First-principles data

* C2H13NO12Se2U (space group P-1): r2SCAN+rVV10 shifted to the HSE06 gap refractive index at long wavelengths 1.65, electronic permittivity 2.74, refractive index at 589 nm 1.67, birefringence at long wavelengths 0.050, birefringence at 589 nm 0.048, Abbe number 48
* orthorhombic InSbSe3 (space group Pnma): r2SCAN+rVV10 formation energy -0.49 eV/atom
* monoclinic HfO2 (space group P21/c), Lu on Hf's site next to Ta on Hf's site: DFT (r2SCAN) binding energy (positive if they attract) (Lu_Hf(-1) + Ta_Hf(+1) → Lu_Hf–Ta_Hf(0)) 0.29 eV, binding energy (positive if they attract) (Lu_Hf(-1) + Ta_Hf(0) → Lu_Hf–Ta_Hf(-1)) 0.08 eV, binding energy (positive if they attract) (Lu_Hf(-1) + Ta_Hf(-1) → Lu_Hf–Ta_Hf(-2)) -0.13 eV
* Ti8NiHg3 (space group P4/mmm): PET-OMat-S (machine-learned potential) lowest optical phonon at the zone centre (negative if imaginary) 37.85 cm⁻¹
* lucabindiite (As4ClKO6): r2SCAN+rVV10 mean Bader charge (K) 0.91 e, mean Bader charge (As) 1.77 e, mean Bader charge (O) -1.20 e, mean Bader charge (Cl) -0.76 e
* monoclinic AgCNS (space group C2/c): HLE17 computed smallest direct gap 3.649 eV
* GeS (space group R-3m): r2SCAN+D4 with independent particles and HSE06's gap, where absorption reaches 1 per μm (remark: by direct transitions alone, 0.59 eV above the indirect gap) photon energy at which absorption reaches 1 per μm 1.06 eV
* zincite (zinc oxide), H at an interstitial site complexed with a substitutional Na impurity at the Zn site: hybrid DFT (HSE06) (remark: shallow levels aren't counted) only stable charge 0 e
* VCrAl (space group P3m1): DFT (r2SCAN) unscreened plasma energy of free electrons 2.59 eV, least unscreened plasma energy over polarisations 2.53 eV, lowest plasmon 18.83 eV, sunlight absorbed by an opaque piece 46 %, daylight through a 10 nm film 16 %, width of hyperbolic range 0.00 eV
* tetragonal CHf2N (space group P4/mmm): DFT (r2SCAN) volume 12.0 Å³/atom
* cubic ruthenium germanide RuGe (space group Pm-3m): PET-MAD-S 1.6 (machine-learned potential) volume 13.6 Å³/atom
* I4/mmm TiAl3 (112)/Cmcm YSi (001): r2SCAN+rVV10 work of separation 1.90 J/m², shortest distance across 2.56 Å, contact potential 1.02 eV
* hexagonal Th5Bi3 intermetallic (space group P63/mcm), (0001) surface plane, terminated by half a plane of Th over Th3Bi3: r2SCAN+rVV10 surface energy 1.10 J/m2
* orthorhombic Nb3Mo2Ru intermetallic (space group Cmmm): DFT (r2SCAN) absorption of a small sphere in water (400 to 700 nm) 9.7 μm²/μm³, absorption of a small sphere in water (700 to 1350 nm) 3.0 μm²/μm³
* Pt3ZnB (space group Cmcm), (130) surface: DFT (r2SCAN) work function 5.20 eV
* monoclinic Ca4GdO(BO3)3 (GdCOB) (space group Cm): DFT (PBEsol) bulk modulus 105 GPa
* rhombohedral CaOSeZn (space group R3m): rev-vdW-DF2 net magnetic moment 0.00 μB/atom
* orthorhombic rubidium copper iodide Rb3CuI2 (space group Immm): DD-RSH-CAM computed smallest direct gap 3.795 eV
* cubic ordered In0.125Ga0.875Sb (space group F-43m), H at an interstitial site: r2SCAN+rVV10 binding energy of one added H atom -1.51 eV, volume that one added H atom takes up 17.0 Å³, change of the cell's net moment with one H atom added 0.00 μB
* a-InGaZnO4, substitutional Ni impurity at the In site, mean of the individual site values: hybrid DFT (HSE06) (remark: this method missed its lab check; a learned potential made the glass; often inside a band) vertical level above valence band (charge 0 to -1) 2.71 eV, vertical level below conduction band (charge 0 to -1) -0.02 eV
* wurtzite indium phosphide (space group P63mc), +1.5% uniaxial deformation along [1-100], cell otherwise fixed: hybrid DFT (HSE06) computed band gap 1.33 eV; vs expt.: InP (P63mc): band gap 1.42 eV (nanostructure, 300 K, photoluminescence)
* orthorhombic AlTaO4 (aluminum tantalate) (space group Pbcn), H at an interstitial site, in the growth limit that most favours this defect: r2SCAN with HSE06 band edges (remark: further charges may be stable) formation energy with Fermi level in mid gap 0.06 eV
* a-Ta-Nb-Bi-O (cation ratio Ta:Nb:Bi = 56:30:14): r2SCAN+rVV10 (remark: a learned potential made the glass) density 6.69 g/cm³
* monoclinic AsBi2S2 (20-3) (space group C2/m), terminated by S over S and As, from the bulk band edges: hybrid DFT (HSE06) surface electron affinity 4.63 eV